Q: What does SevenNet-0 (machine-learned potential) give for a neutral W vacancy (V_W) (site 2 of 8) in ordered Ta0.75Nb0.25W2 in P3m1 (vs. pure elements, 36 atoms/cell)?
A: The formation energy E_f is 3.45 eV.

Q: What does r²SCAN give for Ag2ScF6 in Pnnm?
A: The electric field gradient V_zz at Ag is -8.77 ×10²¹ V/m², the η_Q(Ag) is 0.45, the electric field gradient V_zz at Sc is 2.54 ×10²¹ V/m², the η_Q(Sc) is 0.06, the magnitude of the Sc quadrupole coupling constant is 13.5 MHz and the highest pure quadrupole resonance frequency of scandium is 2.89 MHz.

Task: estimate the r²SCAN result for CuTiSnS4 in Imma.
Answer: magnitude of the Ti quadrupole coupling constant 17.1 MHz, highest pure quadrupole resonance frequency of titanium 3.62 MHz, electric field gradient V_zz at Sn -1.11 ×10²¹ V/m² and η_Q(Sn) 0.44

Q: What does r²SCAN give for Mn4CoRu3 in P4/mmm?
A: The number of electrons in occupied 3d states per Mn atom is 5.6, the manganese 3d band centre (filled states only, Fermi level at zero) is -2.59 eV, the number of electrons in occupied 3d states per Co atom is 7.9, the cobalt 3d band centre (filled states only, Fermi level at zero) is -1.88 eV, the number of electrons in occupied 4d states per Ru atom is 7.4 and the ruthenium 4d band centre (filled states only, Fermi level at zero) is -2.74 eV.

Task: estimate the r²SCAN result for Cu2HgSiSeS3 in Cm.
Answer: Δa/a_0 in percent at a ΔV/V_0 of 1% 0.28, per cent change in b-axis length for a unit-cell volume change of 1 per cent 0.33 and percent change in lattice parameter c per 1% change in volume 0.34

Task: estimate the r²SCAN result for BaPtCu2 in R3m.
Answer: V/N 22.3 Å³/atom

Q: What does r2SCAN with HSE06 band edges give for Ni at the Cu position (Ni_Cu) in α-cuprous tetrachloroaluminate?
A: The unpaired electron number in the q = +1 state is 2, the unpaired electron number in the q = 0 state is 1 and the unpaired electron number in the q = -1 state is 0.00.

Q: What does r2SCAN+U give for KV2O4(SeO3) in Pnma?
A: The m*_DOS (electrons) is 5.9 mₑ, the conduction-band effective DOS at 300 K is 3.6e+20 cm^-3, the E(next same-spin CB) − E(lowest CB) is 0.00 eV, the effective hole mass for density of states calculations is 24 mₑ, the N_V (300 K) is 2.9e+21 cm^-3 and the energy separation to the next valence band of the same spin is 0.00 eV.

Q: What does GGA-PBEsol give for Ruddlesden-Popper distrontium titanate in I4/mmm ((110) biaxial strain, ε = +1%)?
A: The minimum optical phonon frequency ω_min at the Γ point (imaginary modes negative) is 104.2 cm⁻¹, the average lattice thermal conductivity at 300 K is 4.837 W m-1 K-1, the in-plane (⊥ c) lattice thermal conductivity at 300 K is 5.380 W m-1 K-1, the c-axis phonon thermal conductivity κ_ph at T = 300 K is 3.749 W m-1 K-1 and the lattice thermal conductivity (κ_xx + κ_yy + κ_zz)/3 at 300 K with one isotope per element is 4.850 W m-1 K-1.
Experimentally, Sr2TiO4 (I4/mmm) has a thermal conductivity of 2.9 W/(m K) (film, 200 nm, along c, 295 K, time-domain thermoreflectance).

Q: What does r2SCAN+rVV10 give for stibnite diantimony trisulfide in Pnma (300 K)?
A: The κ_lat is 1.5 W m-1 K-1, the κ_L (isotopically pure) is 1.5 W m-1 K-1, the lattice thermal conductivity at a crystallite size of 100 nm is 1.2 W m-1 K-1, the lattice component of thermal diffusivity is 0.93 mm²/s, the isochoric heat capacity per unit volume is 1.56 MJ/(m³ K) and the heat-capacity-weighted anharmonic linewidth-to-frequency ratio in percent is 5.9.
As measured, it has a thermal conductivity of 1.3 W/(m K) (300 K).

Q: What does r2SCAN shifted to the HSE06 gap give for NaB3SeO7 in P2_1/c?
A: The refractive index at 589 nm for light polarized nearly perpendicular to the ab plane is 1.57, the refractive index n at 5° from [100] (λ = 589 nm) is 1.59 and the index of refraction for b-polarized light (589 nm) is 1.67.

Task: estimate the MACE-MPA-0 (machine-learned potential) result for MnPt4Cu3 in Pmmm.
Answer: minimum optical phonon frequency ω_min at the Γ point (imaginary modes negative) 79.93 cm⁻¹

Q: What does r²SCAN give for YCoP in I4_1md?
A: The electric field gradient V_zz at P is 1.64 ×10²¹ V/m² and the η_Q(P) is 0.33.

Q: What does HSE give for AgGaO2 in R3m?
A: The calculated smallest direct gap is 2.61 eV and the calculated SOC-corrected band gap is 1.78 eV.
As measured, AgGaO2 (3-layer polytype, R-3m) has a band gap of 2.5 eV (powder, diffuse reflectance). As measured, AgGaO2 (β, cristobalite structure, Pna21) has a band gap of 2.18 eV.

Task: estimate the r2SCAN with hybrid band edges result for the amorphous HfSiO4/ML MoS2 insulator-semiconductor interface (remark: a learned potential made the glass; this method failed its lab check).
Answer: electron barrier height 2.387 eV and hole barrier height 3.086 eV

Task: estimate the r2SCAN+rVV10 result for glassy SiC:H (63 at.% Si, 23 at.% C and 14 at.% H, 2.222 g/cc) (remark: a learned potential made the glass).
Answer: harmonic heat capacity at 500 K 0.988 kJ/(kg K) and harmonic heat capacity at 600 K 1.04 kJ/(kg K)